Calculations on Zr3CBi in Cmcm with anisotropic Eliashberg theory in r2SCAN yield a superconducting temperature by anisotropic Eliashberg theory in r2SCAN of 0.4 K.

With r2SCAN+rVV10, we obtain for K$_3$LaAc$_2$Te$_6$ in C2/m an electrons per atom (filled shells, Ac 5f) of 0.4, a band centre from the valence band top (filled shells, Ac 5f) of -1.74 eV, an electrons per atom (filled shells, Te 5s) of 1.7, a band centre from the valence band top (filled shells, Te 5s) of -9.48 eV, an electrons per atom (filled shells, Te 5p) of 4.8 and a band centre from the valence band top (filled shells, Te 5p) of -1.10 eV.

With DFT (r2SCAN), we obtain for La$_4$BiAsSb$_2$ in P2/m a mean distance from the Bi site to its 6 nearest neighbours of 3.268 Å.

Calculations on Sr5Cu2In in I4/mcm with DFT (r2SCAN) yield a nearest neighbours (Cu–Cu) of 2.44 Å, a nearest neighbours (Sr–Cu) of 3.26 Å and a nearest neighbours (Sr–In) of 3.56 Å.

Calculations on Sr$_2$LaTe$_3$ in P$\bar{3}$m1 with r2SCAN+rVV10 yield a band centre from the Fermi level (filled shells, Te 5p) of -3.64 eV.

With r2SCAN+U, we obtain for Ni3Cr2O8 in C2221 an energy above hull of 67 meV/atom and a density of 4.98 g/cm³.

With DFT (r2SCAN), we obtain for the (10$\bar{1}$0) surface of Ce$_2$CoSi$_3$ in P6/mmm (terminated by a half-occupied layer of Ce, with 2 Si beneath) a surface energy of 1.65 J/m².

With DFT (LDA), we obtain for Ba$_2$MgTe$_3$ in Pnma (compare: mixture) a computed band gap in LDA of 1.33 eV.

Calculations on Rb$_2$MnBr$_4$ in Fmmm (-1% uniaxial strain along [001]) with hybrid DFT (HSE06) yield a computed band gap of 4.48 eV.

With r2SCAN+rVV10, we obtain for La$_4$MnSe$_7$ in Cm an elastic constant (C46) of 2.4 GPa.

Calculations on Ba$_3$AlS$_4$Cl in Pnma with r2SCAN+rVV10 yield an energy above hull of 0.0 meV/atom, a cohesive energy of 5.01 eV/atom and a density of 4.06 g/cm³.

With DFT (r2SCAN), we obtain for rubidium gadolinium bis(molybdate) (RbGdMo$_2$O$_8$) in P$\bar{3}$m1 a mean Bader charge (Rb) of 0.90 e, a mean Bader charge (Gd) of 2.28 e, a mean Bader charge (Mo) of 2.73 e and a mean Bader charge (O) of -1.08 e.

Calculations on Fe2PtPd in P4/mmm (+0.8% biaxial strain in the (001) plane) with EAM (force field) yield a lowest optical phonon at the zone centre (negative if imaginary) of 114.8 cm⁻¹.

With r2SCAN with HSE06 band edges, we obtain for a magnesium dopant on a sodium site in Na$_2$Li(NH$_2$)$_3$ in P4$_2$/m (site 2f at 0.5 0.5 0.25, in equilibrium with the phases into which the crystal would decompose) a formation energy with Fermi level in mid gap of -0.69 eV.

Calculations on Sr$_2$MgIr$_2$ in C2/c with DFT (r2SCAN) yield a states at the Fermi level of 0.54 per eV per atom.

Calculations on RhSbTe$_4$ in P2/m with r2SCAN+rVV10 yield an electrons per atom (filled shells, Rh 4d) of 8.3, a band centre from the Fermi level (filled shells, Rh 4d) of -2.90 eV, an electrons per atom (filled shells, Sb 5s) of 1.8, a band centre from the Fermi level (filled shells, Sb 5s) of -9.58 eV, an electrons per atom (filled shells, Sb 5p) of 2.9 and an electrons per atom (filled shells, Te 5s) of 1.9.

Calculations on germanium dioxide (GeO$_2$) in Ima2 with hybrid DFT (HSE06) yield a computed least direct gap of 5.83 eV and a computed band gap with spin-orbit coupling of 5.65 eV. When GeO2 (rutile, P42/mnm) is measured, the band gap is 4.6 eV (single crystal, spectroscopic ellipsometry).

With hybrid DFT (HSE06), we obtain for Al on Zn's site next to a vacancy of Zn in zinc-blende ZnSe in F-43m a transition level above valence band (0/-1) of 0.38 eV and a transition level below conduction band (0/-1) of 2.04 eV.

With rVV10, we obtain for Sr$_3$La$_3$AlGa$_2$Si$_3$ in C2 a density of states within about 0.4 eV of the Fermi level of 0.675 states/eV per atom.

With r2SCAN+rVV10, we obtain for Zr2RhPtCuSn2 in R3m a shear modulus of 45 GPa and a Young's modulus of 124 GPa.

With r2SCAN+rVV10, we obtain for PdAuBi3 in Pm a density of 12.22 g/cm³, an energy above competing phases of 49 meV/atom, a cohesive energy of 3.27 eV/atom and a states at Fermi level of 0.45 per eV per atom.

With DFT (r2SCAN), we obtain for Ca$_2$NiIr$_3$As$_4$ in P$\bar{4}$m2 a nearest neighbours (Ir–As) of 2.44 Å, a nearest neighbours (Ni–As) of 2.48 Å and a nearest neighbours (Ca–As) of 3.22 Å.

With DFT (r2SCAN), we obtain for Sc3Pd2Ag in P4/mmm an interband ε2 (3 eV) of 6.0 and an interband ε2 (5 eV) of 11.

Calculations on ordered RuSe$_{0.5}$S$_{1.5}$ in P2$_1$ with DFT (r2SCAN) (remark: signs depend on the cell's orientation) yield an ions' part of the Pockels coefficient (r32) of -0.13 pm/V, an ions' part of the Pockels coefficient (r12) of -0.06 pm/V, an ions' part of the Pockels coefficient (r43) of 0.00 pm/V, an ions' part of the Pockels coefficient (r61) of 0.01 pm/V, an ions' part of the Pockels coefficient (r52) of 0.01 pm/V and an ions' part of the Pockels coefficient (r41) of 0.00 pm/V.

With hybrid DFT (HSE06), we obtain for Sr$_4$N$_2$HI in R$\bar{3}$m a mean electron effective mass of 0.70 electron masses.

With DFT (r2SCAN), we obtain for Mn$_3$Pd$_{12}$Bi in P4/mmm a net magnetic moment of 0.93 μB per atom.

With r2SCAN+rVV10, we obtain for La$_3$PTe$_2$ in P$\bar{3}$m1 a field gradient Vzz (P) of 0.34 ×10²¹ V/m², a field gradient's asymmetry (P) of 0.00, a field gradient Vzz (Te) of 1.33 ×10²¹ V/m² and a field gradient's asymmetry (Te) of 0.00.

Calculations on ZrTe4 in P4/mcc with PBEsol + SOC yield a highest phonon energy of 28 meV.

With DFT (r2SCAN), we obtain for BaCa$_2$Pt$_7$B$_2$ in R$\bar{3}$m a field gradient's asymmetry (B) of 0.00.

Calculations on C14H10Au2CuN6 in P21/c with r2SCAN+rVV10 yield a volume of 12.2 Å³ per atom.

Calculations on Zr4BiAsP2 in P-6m2 with DFT (r2SCAN) yield a states at the Fermi level per eV per atom of its element (Zr 4d) of 0.43, a states at the Fermi level per eV per atom of its element (Bi 6s) of 0.008, a states at the Fermi level per eV per atom of its element (Bi 6p) of 0.047, a states at the Fermi level per eV per atom of its element (As 4s) of 0.003, a states at the Fermi level per eV per atom of its element (As 4p) of 0.035 and a states at the Fermi level per eV per atom of its element (P 3p) of 0.024.

Calculations on Ti$_4$CuInN$_2$ in P$\bar{6}$m2 with PET-OMat-S (machine-learned potential) yield a bulk modulus of 139 GPa.